DFT results

[r2SCAN] Cu2S (dicopper sulfide) in No. 96: Cu-site Vzz = 5.62 ×10²¹ V/m², copper electric field gradient (EFG) asymmetry parameter = 0.45, magnitude of e²qQ/h at the Cu site = 29.9 MHz, highest Cu NQR frequency = 15.4 MHz, S-site Vzz = -6.50 ×10²¹ V/m², sulfur electric field gradient (EFG) asymmetry parameter = 0.35
[SevenNet-l3i5+D3(BJ) (machine-learned potential)] ordered Ga0.625Al0.375Te0.375Se0.625 in No. 156, at 2 gigapascals: average volume per atom = 25.5 Å3/atom
[r2SCAN] stannite-type Cu2HgGeS4: longitudinal piezoelectric e constant maximised over direction = 0.43 C/m², effective d33 along the optimum direction = 5.5 pC/N, maximum shear piezoelectric response d_shear = 12.9 pC/N, unsigned hydrostatic piezo coefficient dh = 0.0 pC/N, longitudinal g_max = 39.4 mV m/N, largest electromechanical coupling k_t² = 1.0 %
[r2SCAN+rVV10] YTe2S in Cmcm: bulk interlayer spacing = 12.16 angstrom, min. interlayer contact length = 4.26 angstrom
[r2SCAN with HSE06 band edges] Ba3Pt gate on a-ZrO2 (remark: a learned potential made the glass; doubtful): p-type SBH = 4.371 eV
[PBEsol] TiNbCo4Al2 in P-4m2, neutral Al-on-Ti antisite, 32-atom cell, from the pure elements: E_f = -0.17 eV
[rev-vdW-DF2] HfVS2Te2 in No. 10: formation energy = -0.89 eV atom⁻¹
[r2SCAN] NiPtZn3Sn2 in P63/mmc, dilute Se solute (remark: it replaces Zn): ΔH_soln (at solute saturation) = 1.74 eV, misfit volume ΔV = 6.4 Å³ per solute atom
[r2SCAN0] vacancy-ordered double perovskite Cs2TeBr6 in Fm-3m, on the r2SCAN+rVV10 structure: computed energy gap = 3.26 eV; vs lab value: optical gap 1.9 eV (powder, absorption edge)
[r2SCAN] CaAg2InF8 in No. 10: calculated density = 5.43 g cm⁻³
[r2SCAN] TlGaSiF6 in No. 156: energy above hull (E_hull) = 61 meV per atom, cohesive energy Ec = 4.40 eV atom⁻¹, calculated density = 4.99 g cm⁻³, formation energy with SOC = -2.720 eV atom⁻¹
[rVV10] HfMoS3Te in P3m1: D(E) averaged from about 0.2 eV below to about 0.2 eV above EF = 0.351 states/eV per atom